crystal & symmetry & system & functional & remark & result & observed \\
\hline
Ta4Nb5 & P-3m1 & (10-10) surface, 8.0 Å film & HISS & - & calculated band gap 0.00 eV & - \\
C$_{14}$H$_{14}$N$_{2}$O$_{2}$S$_{2}$ & P-1, triclinic & - & r2SCAN+rVV10 & - & electrons per atom (filled shells, C 2p) 2.8; band centre from the valence band top (filled shells, C 2p) -4.73 eV; electrons per atom (filled shells, H 1s) 0.7; band centre from the valence band top (filled shells, H 1s) -5.83 eV; electrons per atom (filled shells, O 2p) 4.8; band centre from the valence band top (filled shells, O 2p) -4.08 eV & - \\
Au1 Sc2 Zn1 & P4/mmm, tetragonal & - & DFT (r2SCAN) & - & width of hyperbolic range 0.00 eV; mean interband ε2 from 800 to 2500 nm 34 & - \\
thorium nitride chloride & R-3m, rhombohedral & - & DFT-PBEsol & - & mean electronic relative permittivity 4.755; long-wavelength refractive index (mean over directions) 2.180; birefringence (extraordinary less ordinary index) -0.430 & - \\
C2 Ga2 Ti1 V3 & P3m1, trigonal & - & DFT (r2SCAN) & - & nearest neighbours (V–C) 2.02 Å; nearest neighbours (Ti–C) 2.08 Å; nearest neighbours (V–Ga) 2.70 Å & - \\
Ge4 Si1 Sn3 & P-43m, cubic & - & DFT (r2SCAN) & - & highest zone-centre vibration of the computed cell 349.2 cm⁻¹; energy of mixing from SiGe and SnGe in the F-43m structure 33.01 meV/atom & - \\
ZrTiO4 & P21/c & - & DFT (r2SCAN) & - & r2SCAN gap without the coupling 2.55 eV & ZrTiO4 (alloy, Pbcn): band gap 3.65 eV (diffuse reflectance at room temperature) \\
Ag1 Ca1 Cu1 Si2 & I-4m2, tetragonal & - & DFT-PBEsol & - & density of states within about 0.2 eV of the Fermi level 0.284 states/eV per atom; shear modulus (Hill average) 50.54 GPa; Young's modulus (Hill average) 128.9 GPa; elastic constant C11 162.3 GPa; elastic constant C12 39.82 GPa; elastic constant C13 71.61 GPa & - \\
B1 Cr1 Fe1 & Fmmm, orthorhombic & - & DFT (r2SCAN) & - & nearest neighbours (B–B) 2.10 Å; nearest neighbours (Fe–B) 2.17 Å; nearest neighbours (Cr–B) 2.19 Å & - \\
La1 Ni9 Sc2 & P6$_{3}$/mmc, hexagonal & - & DFT (r2SCAN) & - & plasma frequency 2.60 eV; rms Fermi velocity 1.99 ×10⁵ m/s; resistivity times mean free path 16.2 ×10⁻¹⁶ Ω m²; lowest plasma frequency 2.58 eV; highest plasma frequency 2.64 eV; resistivity times mean free path along best axis 15.9 ×10⁻¹⁶ Ω m² & - \\
Cu2 La1 N1 Sn1 & Cmcm, orthorhombic & - & DFT (r2SCAN) & - & mean Bader charge (La) 1.74 e; mean Bader charge (Cu) -0.02 e; mean Bader charge (Sn) -0.11 e; mean Bader charge (N) -1.59 e & - \\
Tb3ReB7 & Cmcm & - & DFT (r2SCAN) & - & permittivity at 633 nm (ε1) 8.5; permittivity at 633 nm (ε2) 13 & - \\
Nb2Rh3In2 & R-3m & - & DFT (r2SCAN) & - & mean interband ε2 from 800 to 2500 nm 33 & - \\
Ti5Ru7Sb3 & R3m & - & DFT (r2SCAN) & the magnetic order is undecided & net magnetic moment 0.03 μB per atom & - \\
B4 Nb1 Ti1 & Pmma, orthorhombic & 2 + 2 superlattice & rVV10 & - & calculated band gap 0.00 eV & - \\
CsTbBeSe3 & Cmcm & - & r2SCAN+rVV10 shifted to the HSE06 gap & - & refractive index at 589 nm (along a) 2.43; refractive index at 589 nm (along b) 2.27; refractive index at 589 nm (along c) 2.41 & - \\